Calculations on Pd5Ag2Si3 (space group No. 11) with r²SCAN yield a cell volume per atom of 14.9 Å3/atom.
Calculations on FeCoPt4 (space group No. 11) with r²SCAN yield a cell volume per atom of 14.3 Å3/atom.
With r2SCAN+rVV10, we obtain for C9H8N2O7 (space group No. 43) a cell volume per atom of 9.2 Å3/atom.
With optB86b-vdW, we obtain for NbW2MoSi8 (space group No. 65) a cell volume per atom of 13.9 Å3/atom.
In experiments on V2WO6 (P42/mnm), the volume is 10.55 Å³/atom (diffraction). Calculations on V2WO6 (space group No. 60) with r2SCAN+U yield a cell volume per atom of 10.6 Å3/atom.
Calculations on a random substitutional alloy of LaAuGeSn (Sn content 75%) (space group No. 186) with r²SCAN yield a cell volume per atom of 25.8 Å3/atom.
With GGA-PBEsol, we obtain for Cd2Be2SeTe3 (space group P3m1) a cell volume per atom of 26.4 Å3/atom.
Calculations on Cs4RbSiBiAs2 (space group No. 11) with r²SCAN yield a cell volume per atom of 42.7 Å3/atom.
With r²SCAN, we obtain for MnFeAu4Pd3 (space group No. 2) (P-1 ordered phase, 100% dissimilar pairs) a cell volume per atom of 15.8 Å3/atom.
With r²SCAN, we obtain for Tl2Pb2O3 (space group No. 14) a cell volume per atom of 22.1 Å3/atom.
When BiMo2O7(O3) (P21/m) is measured, the volume is 14.95 Å³/atom (diffraction). Calculations on BiMo2O7(O3) (space group No. 11) with r2SCAN+rVV10 yield a cell volume per atom of 14.1 Å3/atom.
With PET-OMat-S (machine-learned potential), we obtain for Cu2HgBrCl2I (space group P1) (-0.8% biaxial strain in the (001) plane) a cell volume per atom of 28.4 Å3/atom.
With GGA-PBEsol, we obtain for Lu2NBi (space group No. 129) a cell volume per atom of 21.2 Å3/atom.
Calculations on CdZn2O3 (space group No. 186) with PET-MAD-S 1.6 (machine-learned potential) yield a cell volume per atom of 13.2 Å3/atom.
Calculations on IrPt5 (space group Cmmm) with r²SCAN yield a cell volume per atom of 15.1 Å3/atom.
With r²SCAN, we obtain for Zn4SnGeO8 (space group No. 12) a cell volume per atom of 11.1 Å3/atom.